| Crystal | Space group | Method | Remark | Result | experiment |
|---|---|---|---|---|---|
| Na4Cu3FeO8 | No. 166 | HSE06, on the structure from r²SCAN+U, of the electrons alone, at long wavelengths | - | real part of the refractive index 2.550; birefringence 0.965 | - |
| halite (NaCl) | - | BLYP | of the electrons alone, at long wavelengths | real part of the refractive index 1.56; birefringence 0.000 | refractive index = 1.5442 (at 589 nm, 293 K) |
| Ni4CoO8 | C2/m | HSE06, of the electrons alone, at long wavelengths | - | real part of the refractive index 2.659; birefringence 1.013 | - |
| fluorite-type SrF2 | - | B3LYP | of the electrons alone, at long wavelengths | real part of the refractive index 1.44; birefringence 0.000 | refractive index = 1.413 (single crystal, at 5000 nm) |
| AgNbO3 | No. 161 | r²SCAN, of the electrons alone, at long wavelengths | - | real part of the refractive index 2.486; birefringence 0.128 | - |
| Na3BiO3 | No. 217 | r2SCAN meta-GGA | - | real part of the refractive index 1.824 | - |
| Ruddlesden-Popper Sr2TiO4 | No. 139 | B3LYP | of the electrons alone, at long wavelengths | real part of the refractive index 2.06; birefringence 0.0373 | - |
| Y3Fe5O12 | No. 230 | PBEsol+U | of the electrons alone, at long wavelengths, on the crystal relaxed again in that, with a U of 3.5 eV on Fe | real part of the refractive index 2.43; birefringence 0.000 | refractive index = 2.22 (single crystal, at 1153 nm) |